Computed values

tetragonal Cu3SbTe4 [I-42m], +3% equibiaxial strain in (001) | r2SCAN meta-GGA | V/N 28.5 Å3/atom
CsB2PO6 [Pna21] | HSE06 hybrid DFT | calculated bandgap energy 6.99 eV
tetragonal LaPdGa5 [P4/mmm] | r2SCAN meta-GGA | E_f -0.52 eV atom⁻¹
orthorhombic MnIrO4 [Cmmm] | r2SCAN+U | average imaginary part of the interband relative permittivity (800–2500 nm) 8.9
UNiC2 [P4/nmm] | r2SCAN meta-GGA | plasma frequency 1.84 eV | r.m.s. Fermi speed 2.47 ×10⁵ m/s | interconnect figure of merit ρλ 41.3 ×10⁻¹⁶ Ω m² | ħω_p,min 1.29 eV | largest intraband plasma frequency 2.06 eV | electrical resistivity times electron mean free path (ρ·λ) for transport along the best axis 33.4 ×10⁻¹⁶ Ω m²
orthorhombic LiPbHoSe3 [Pnma] | r2SCAN+rVV10 | theoretical density 7.01 g/cc | formation energy ΔEcp relative to the most competing phases 74 meV/atom
Au(110)/Cu2HgSiS4(010) Schottky contact | r2SCAN+rVV10 with HSE06 band edges (remark: this method failed a lab check: a barrier's change between two metals on one substrate) | n-type Schottky barrier 0.566 eV | p-type Schottky barrier 1.07 eV
Ba2Pr7P6 [R-3m] | r2SCAN+rVV10 | V/N 31.8 Å3/atom
orthorhombic DyMnAl [Imma] | r2SCAN meta-GGA | E_f -0.39 eV atom⁻¹
rhombohedral Rb2Na(CO3)2 [R-3m] | r2SCAN meta-GGA | site-resolved magnetic moment (O) 0.11 μ_B
Ca6Sn2ON [Fm-3m] | r2SCAN meta-GGA | Ca 3d projected DOS at the Fermi level (states/eV per Ca atom) 0.29 | Sn 5s projected DOS at the Fermi level (states/eV per Sn atom) 0.006 | Sn 5p projected DOS at the Fermi level (states/eV per Sn atom) 1.37 | O 2p projected DOS at the Fermi level (states/eV per O atom) 0.032 | N 2p projected DOS at the Fermi level (states/eV per N atom) 0.090
cubic Ca12Ag6Ga [Im-3] | r2SCAN meta-GGA | Vzz(Ca) 1.20 ×10²¹ V/m² | electric field gradient asymmetry η at the calcium nucleus 0.50 | magnitude of the Ca quadrupole coupling constant 1.18 MHz | highest NQR transition frequency for Ca 0.246 MHz | Vzz(Ag) 7.40 ×10²¹ V/m² | electric field gradient asymmetry η at the silver nucleus 0.37
cubic Al3Se4 [P-43m] | r2SCAN+rVV10 | net magnetization 0.00 μB per atom
tetragonal Sc2Cu2Ga [P4/mbm], +1.2% [110] uniaxial strain | r2SCAN meta-GGA | mean lateral strain ε_lat -0.397 %
rhombohedral K5CuSbAs [R3m] | DFT (PBEsol) | lowest optical phonon frequency at Γ (imaginary shown as negative) 41.97 cm^-1
hexagonal BN (boron nitride) [P-6m2], -1.5% [1-100] uniaxial strain | rev-vdW-DF2 | V/N 8.7 Å3/atom; vs expt.: unstrained BN (F-43m): volume = 5.91 Å³/atom (diffraction)
Sn–InAs(110) interface | r2SCAN meta-GGA | interfacial energy γ 0.37 J/m²
CaMg2Pd2As2 [R-3m] | r2SCAN meta-GGA | ε2^inter(3 eV) 8.6 | ε2^inter(5 eV) 7.9
trigonal V6N2O [P-31m] | DFT (PBEsol) | bulk resistivity at room temperature 20.2 μΩ cm
La2(CN2)3 [R-3c] | r2SCAN meta-GGA | elastic constant C11 66.9 GPa | elastic constant C12 55.1 GPa | elastic constant C13 63.5 GPa | elastic constant C33 179 GPa | elastic constant C44 15.8 GPa | elastic constant C14 1.4 GPa
cubic Rb2LiBiCl6 [Fm-3m] | r2SCAN+rVV10 | calculated bandgap energy 4.04 eV
tetragonal Sc4IrGa3 [P4/mmm] | r2SCAN meta-GGA | Ga 4p electron count per atom (filled states) 2.4 | occupied Ga 4p band centre relative to EF -2.71 eV
monoclinic Na2AcYS4 [P2/m] | HSE06 hybrid DFT | lowest optical phonon frequency at Γ (imaginary shown as negative) 59.32 cm^-1
orthorhombic BaEr2CoO5 [Pnma] | HSE06 hybrid DFT (remark: 4f levels left out) | calculated bandgap energy 3.89 eV
SrBiVO5 [P-1], holes | r2SCAN with spin–orbit coupling | thermoelectric power (TEP) at 300 K with doping of 1e+18 per cubic centimetre 640 μV/K | thermoelectric power (TEP) at 300 K with doping of 1e+19 per cubic centimetre 443 μV/K | thermoelectric power (TEP) at 300 K with doping of 1e+20 per cubic centimetre 250 μV/K | thermoelectric power (TEP) at 300 K with doping of 1e+21 per cubic centimetre 92 μV/K
tetragonal YPt3P [P4mm] | r2SCAN meta-GGA | N(EF) with SOC 0.41 per eV per atom | cohesion energy calculated with SO coupling 5.67 eV atom⁻¹
triclinic K4SnO4 (potassium orthostannate) [P-1], F_O, Wyckoff site 2i, x = 0.03, y = 0.8, z = 0.88 | r2SCAN with HSE06 band edges (remark: further charges may be stable) | ZPL energy for hole capture by the -1 charge state 3.13 eV | dFC (hole capture, initial charge state -1) 1.19 eV | photoluminescence peak energy for radiative recombination of a valence-band hole with the defect in charge state -1 1.94 eV | photoluminescence linewidth at 300 K for recombination of a valence-band hole with the defect in charge state -1 0.63 eV
tetragonal Ba9In4 [I4/m], (101) facet, slab thickness = 16.2 Å | HISS | calculated bandgap energy 0.00 eV
tetragonal Sr2PdTiO6 [I4/m], positive charge carriers (holes) | HSE06 with spin–orbit coupling | peak relaxation-time-normalized power factor at 300 K 25 ×10¹⁰ W/(m K² s) | peak relaxation-time-normalized power factor at 600 K 53 ×10¹⁰ W/(m K² s) | peak relaxation-time-normalized power factor at 900 K 68 ×10¹⁰ W/(m K² s)
Nd5Si3C [P63/mcm] | r2SCAN meta-GGA | theoretical density 5.98 g/cc | formation energy ΔEcp relative to the most competing phases 90 meV/atom | DOS at the Fermi level 0.93 per eV per atom
tetragonal MgZr12Al3 [P4/mmm], Ge_Al (site 1 of 2), 1 out of 6 | DFT (PBEsol) | near-Fermi-level density of states (DOS, window half-width ≈ 0.4 eV) 0.922 states/eV per atom
Sc2O [R-3m] | r2SCAN meta-GGA | net magnetization 0.00 μB per atom